Calculated properties

tavorite vanadium fluorophosphate(111) slab, OF termination above F (out of OF) and PO, from the bulk band edges by r2SCAN+U -> surface ionization potential 8.90 eV
C<sub>12</sub>H<sub>18</sub>BrN<sub>4</sub>O<sub>3</sub>Re (P-1, #2) by r2SCAN+rVV10 -> energy above the hull (EAH) 156 meV per atom, crystal binding energy relative to isolated atoms 4.70 eV atom⁻¹, density ρ 2.30 g/cc, formation energy with SOC -0.292 eV atom⁻¹
germanium dioxide (C2/c, #15) by r²SCAN -> cell volume per atom 13.1 Å^3/atom [experiment: GeO2 (P42/mnm): volume 9.20 Å³/atom (diffraction)]
2H-LiNbS<sub>2</sub> (P6<sub>3</sub>/mmc, #194) by r²SCAN -> ν of the strongest IR band 337 cm-1, integrated molar absorption coefficient of the strongest IR band 637 km/mol, sum of IR intensities 1037 km/mol, frequency of the highest polar LO mode 458 cm-1
Fe<sub>13</sub>Ge<sub>3</sub> (Pm-3m, #221), under biaxial strain of -0.75% in the (001) plane by HSE -> magnetic moment 2.20 Bohr magnetons per atom
BaY<sub>2</sub>PtO<sub>5</sub>(100) slab (P4/mbm, #127), Y termination above 2 O, from the bulk band edges by HSE -> surface ionization potential 4.39 eV
LiSrCd4 (P6/mmm) by r²SCAN -> shear elastic modulus 14 GPa, elastic modulus (E) 36 GPa
Cu<sub>2</sub>S<sub>3</sub> (R-3m, #166) by LDA -> theoretical electronic band gap 0.00 eV
ordered CuSb<sub>0.5</sub>As<sub>0.5</sub> (Amm2, #38) by r²SCAN -> absorptive part of the interband relative permittivity at 0.5 eV 81, absorptive part of the interband relative permittivity at 0.75 eV 36, absorptive part of the interband relative permittivity at 1 eV 25, absorptive part of the interband relative permittivity at 1.25 eV 16, absorptive part of the interband relative permittivity at 1.5 eV 17, absorptive part of the interband relative permittivity at 2 eV 9.5
hexagonal zinc telluride (P6<sub>3</sub>mc, #186), under +2.25% shear between [0001] and [1-100] by BEEF-vdW -> theoretical lowest direct bandgap 0.993 eV [experiment: ZnTe (P63mc): band gap 2.3 eV (nanostructure, micro-photoluminescence of single nanowires at room temperature)]
Mg<sub>4</sub>IrAu<sub>3</sub> (P4/mmm, #123) by r²SCAN -> reflectance at 450 nm 73 %, reflectance at 550 nm 76 %, reflectance at 633 nm 79 %, reflectance at 650 nm 79 %
ordered W<sub>0.25</sub>Mo<sub>0.75</sub>Te<sub>0.5</sub>Se<sub>0.5</sub>S (P3m1, #156) by r2SCAN+rVV10 -> absorptive part of the interband relative permittivity at 0.5 eV 0.03, absorptive part of the interband relative permittivity at 0.75 eV 0.09, absorptive part of the interband relative permittivity at 1 eV 1.4, absorptive part of the interband relative permittivity at 1.25 eV 3.1, absorptive part of the interband relative permittivity at 1.5 eV 4.4, absorptive part of the interband relative permittivity at 2 eV 8.6
VS (P63/mmc) by r²SCAN -> magnetization μ_0M (r2SCAN) 0.00 T
Ti<sub>6</sub>GeBi<sub>2</sub> (P-62m, #189) by r²SCAN -> elastic modulus c<sub>11</sub> 181 GPa, elastic modulus c<sub>12</sub> 93.7 GPa, elastic modulus c<sub>13</sub> 77.5 GPa, elastic modulus c<sub>33</sub> 164 GPa, elastic modulus c<sub>44</sub> 58.0 GPa
C<sub>8</sub>H<sub>5</sub>Cl<sub>2</sub>NO (P2<sub>1</sub>/c, #14) by r2SCAN+rVV10 -> electron effective mass for density of states calculations 1.9 m0, conduction band effective density of states N<sub>c</sub> at room temperature 6.4e+19 per cm³, spacing of the two lowest CBs 0.16 eV, hole eff. mass 2.8 m0, m*<sub>DOS</sub>,h 3.5 m0, hole effective density of states (Nv) at room temperature 1.7e+20 per cm³
Sc<sub>3</sub>IrGaAl<sub>2</sub>Ge<sub>2</sub> (Amm2, #38) by r²SCAN -> reflectance at 450 nm 50 %, reflectance at 550 nm 50 %, reflectance at 633 nm 48 %, reflectance at 650 nm 47 %
Nb<sub>14</sub>WGa (P4/mmm, #123) by r²SCAN -> reflectance at 450 nm 54 %, reflectance at 550 nm 59 %, reflectance at 633 nm 66 %, reflectance at 650 nm 67 %
Zr<sub>4</sub>O<sub>5</sub>N<sub>2</sub> (P1, #1) by r²SCAN -> elastic modulus c<sub>45</sub> -28.0 GPa, elastic modulus c<sub>46</sub> 1.3 GPa, elastic modulus c<sub>56</sub> -4.2 GPa
Ta<sub>3</sub>Zn electrode on a-HfO<sub>2</sub> by r²SCAN (remark: a learned potential made the glass; this method failed a lab check: effective work function on HfO₂) -> EWF 3.825 eV
Na<sub>2</sub>Be<sub>4</sub>(B<sub>2</sub>O<sub>5</sub>)(BO<sub>3</sub>)<sub>2</sub> (P1, #1) by GGA-PBE -> formation enthalpy -2.50 eV atom⁻¹
CaTcO4Br (C2/m) by r²SCAN -> magnitude of C<sub>Q</sub>(Tc) 1.77 MHz, highest ν<sub>NQR</sub>(Tc) 0.279 MHz, electric field gradient (EFG) V<sub>zz</sub> at bromine nuclei -4.69 ×10²¹ V/m², EFG asymmetry parameter η at the Br site 0.47, magnitude of C<sub>Q</sub>(Br) 35.0 MHz, highest ν<sub>NQR</sub>(Br) 18.1 MHz
BaNi<sub>2</sub>(AsO<sub>4</sub>)<sub>2</sub> (R-3, #148), T = 600 K by r2SCAN+U -> κ<sub>lat</sub> (a axis) 2.4 W m⁻¹ K⁻¹, κ<sub>L</sub>,b 2.4 W m⁻¹ K⁻¹, lattice thermal conductivity κ<sub>l</sub> in the c direction 1.1 W m⁻¹ K⁻¹
ordered W<sub>0.25</sub>Mo<sub>0.75</sub>SeS (P-6m2, #187) by r2SCAN+rVV10 -> elastic modulus c<sub>11</sub> 214 GPa, elastic modulus c<sub>12</sub> 51.5 GPa, elastic modulus c<sub>13</sub> 10.8 GPa, elastic modulus c<sub>33</sub> 49.0 GPa, elastic modulus c<sub>44</sub> 15.8 GPa
ScMgAu<sub>6</sub> (C2/m, #12) by r²SCAN -> unscreened free-carrier plasma energy ħω_p 5.32 eV, unscreened plasma energy (minimum over polarisation directions) 4.96 eV, −Re(ε)/Im(ε) at a wavelength of 633 nm 0.40, fraction of incident sunlight absorbed by an opaque specimen 35 %, luminous transmittance T<sub>lum</sub> for a 10 nm thin film 25 %, hyperbolic bandwidth 0.00 eV